DFT results

RbTlF2 (rubidium thallium fluoride) (space group Pmc2_1, No. 26); DFT-r2SCAN; first-neighbor distance r(Tl–F) 2.42 Å; first-neighbor distance r(Rb–F) 2.79 Å
Ti2Pt2InSb (titanium platinum indium antimonide) (space group I-42d, No. 122), conduction electrons; r2SCAN with spin–orbit coupling (remark: The undoped crystal's own electrons and holes change the coefficient by 10 μV/K or more up to 10¹⁸ per cm³ at 600 K and up to 10¹⁹ at 900 K, and the second set's often at heavier doping and lower temperature too. Those values, of which some even have their sign reversed, hang on the gap, and on giving electrons and holes the same relaxation time); (PF/τ)_max (300 K) 18 ×10¹⁰ W/(m K² s); (PF/τ)_max (600 K) 32 ×10¹⁰ W/(m K² s); (PF/τ)_max (900 K) 37 ×10¹⁰ W/(m K² s)
BaZnAs2 (space group Cmcm); r2SCAN+rVV10; unscreened Drude plasma energy 4.85 eV; smallest principal value of unscreened ħω_p 0.83 eV; lowest plasmon energy ħω_pl 12.03 eV; solar-weighted absorptance of an optically thick sample 51 %; T_vis of a 10 nm film 44 %; energy width ΔE of the hyperbolic window 1.33 eV
Fe3Al2Si4 (iron aluminum silicide) (space group Cmcm, No. 63), 300 K; DFT-r2SCAN; cubic anharmonicity of the forces at classical thermal amplitudes as a percentage of the harmonic term 13; Γ_4ph as a percentage of Γ_total for heat-carrying phonons 4; wave-like tunneling share of κL in percent 5
Y4BiSb2As (space group P2/m, No. 10); r2SCAN+rVV10; elastic modulus c44 58.3 GPa; elastic modulus c55 58.1 GPa; elastic modulus c66 43.9 GPa; elastic modulus c15 -19.4 GPa; elastic modulus c25 19.4 GPa; elastic modulus c35 0.2 GPa
AgTe2F11 (space group Ima2); DFT-r2SCAN; VB1–VB2 splitting 0.16 eV
RaSrCuO3 (space group C2/m); r2SCAN+U; hull distance 15 meV atom⁻¹; ρ_calc 7.18 g/cm³; formation enthalpy with spin-orbit coupling -2.214 eV/atom
Sr3Sb2O8 (space group R-3m, No. 166); G0W0+BSE; binding energy of the lowest Q = 0 exciton 0.906 eV; refractive index at λ = 589 nm from the Bethe–Salpeter equation 1.856
LiNpTi2O8 (lithium neptunium titanium oxide) (space group C2/m, No. 12); r2SCAN shifted to the HSE06 gap with spin–orbit coupling; calculated absorption onset relative to the band gap 0.13 eV; optical absorption edge at 10 μm⁻¹ (direct transitions only) 3.44 eV; α_direct at λ = 589 nm 0.00 per μm; theoretical maximum power conversion efficiency of a 0.5 μm thick solar cell from direct absorption 12.4 %
InSb-I; PET-OMAD-S (machine-learned potential); mean atomic volume 34.6 Å3/atom [expt.: volume = 33.85 Å³/atom (diffraction)]
LaAgTe2 (space group P21/c); r2SCAN+rVV10 and r2SCAN; mean longitudinal optical phonon energy 18 meV
Ti2AlSi (titanium aluminum silicide) (space group P4/mmm, No. 123); DFT-HSE06; frequency of the lowest Γ-point optical mode (negative values denote imaginary frequencies) 261.8 cm⁻¹
intermetallic Y3Sc2Mg3 (space group Immm, No. 71); DFT-r2SCAN; mean atoms-in-molecules (AIM) charge on Y 0.76 e; mean atoms-in-molecules (AIM) charge on Sc 0.39 e; mean atoms-in-molecules (AIM) charge on Mg -1.02 e
ZrGeO4 (space group C2/c, No. 15), Ag_Zr, 1/4 substitution; mBEEF; total magnetization of the cell 1 μB; maximum local spin moment 0.323 μB
intermetallic PtAuSn2 (space group Pmmn, No. 59); DFT-r2SCAN; R(450 nm) 55 %; R(550 nm) 60 %; R(633 nm) 61 %; R(650 nm) 62 %
ZrTa3C4 (zirconium tantalum carbide) (space group Pm-3m, No. 221); DFT-r2SCAN; median phonon energy weighted by contribution to the resistivity at 77 K 12 meV
C(0001) [P6_3/mmc]/CaPtF6(01-12) [R-3] interface; r2SCAN+rVV10 (remark: this method failed a lab check: work of separation); ideal work of separation (W_sep) 0.20 J/m^2
V5IrSi2 (space group P-4m2); PET-OMat-S (machine-learned potential); mean atomic volume 13.0 Å3/atom
intermetallic ScPtCu (space group Cmcm, No. 63); DFT-r2SCAN; Sc-site Vzz 2.23 ×10²¹ V/m²; asymmetry parameter of the electric field gradient at Sc 0.75; modulus of the scandium nuclear quadrupole coupling e²Qq/h 11.8 MHz; frequency of the uppermost Sc NQR line 2.39 MHz; Cu-site Vzz -1.43 ×10²¹ V/m²; asymmetry parameter of the electric field gradient at Cu 0.19
Ag3TaSe4 (space group P-43m); r2SCAN+rVV10 and r2SCAN; longitudinal piezoelectric e constant maximised over direction 0.07 C m⁻²; largest longitudinal piezoelectric modulus d 6.0 pC/N; maximum shear piezoelectric charge constant 10.5 pC/N; magnitude of the hydrostatic piezoelectric coefficient dh 0.0 pC/N; maximum g33 over all directions 122 mV m/N; maximum thickness-mode electromechanical coupling coefficient k_t² 0.3 %
Hg(IO3)2 (space group P2_1, No. 4); r2SCAN and r2SCAN+rVV10; highest linear electro-optical (Pockels) coefficient 8.53 pm/V; (n³r)_max 84.3 pm/V; largest n³r divided by the dielectric constant along the field 5.84 pm/V
PdB2O4 (space group I-42d, No. 122); DFT-r2SCAN; hull distance 0.0 meV atom⁻¹; cohesive energy of the solid 5.97 eV/atom; ρ_calc 4.91 g/cm³ [expt.: density = 4.92 g/cm³ (CuB2O4 type, single crystal, calculated from lattice parameters, X-ray)]
YBiSe3 (yttrium bismuth selenide) (space group P2_1/m, No. 11), Zr_Y; DFT-HSE06; ε(+1/0) − Ev 1.78 eV; Ec − ε(+1/0) 0.14 eV
Ti3GaB8 (titanium gallium boride) (space group P6/mmm, No. 191), (11-21) surface; DFT-r2SCAN; γ_surf 2.31 J/m^2
CdPb3S2Se2 (space group Pmm2, No. 25); DFT-HSE06; calculated band gap 0.52 eV
intermetallic Sr2PdSn6 (space group Amm2, No. 38); DFT-r2SCAN; PDOS(EF) of strontium 4d orbitals per eV per atom of Sr 0.34; PDOS(EF) of palladium 4d orbitals per eV per atom of Pd 0.18; PDOS(EF) of tin 5s orbitals per eV per atom of Sn 0.030; PDOS(EF) of tin 5p orbitals per eV per atom of Sn 0.35
Sc3SiB5 (space group P-62m, No. 189), spin-orbit: if heavy; DFT-r2SCAN; line resistivity at 8 nm linewidth and 300 K (square cross-section, r2SCAN with any spin-orbit coupling correction) 21.0 uOhm cm
SrInBi2 (space group P4/mmm); r2SCAN+D4; density of states within about 0.4 eV of the Fermi energy 0.391 states/eV per atom
intermetallic K2CdSn (space group Cmcm, No. 63); DFT-r2SCAN; Sn-site Vzz -4.95 ×10²¹ V/m²; asymmetry parameter of the electric field gradient at Sn 0.77
intermetallic CaNb2Al4 (space group I4/mmm, No. 139); DFT-r2SCAN; position of the reflectivity dip 460 nm; reflectance R(λ_dip) 46 %
MoSi2N4/WSTe van der Waals heterostructure; r2SCAN+rVV10 with HSE06 band edges; band offset CBM(MoSi2N4) − CBM(WSTe) -0.678 eV
double perovskite Ba2MgUO6; DFT-PBEsol; mean atomic volume 14.5 Å3/atom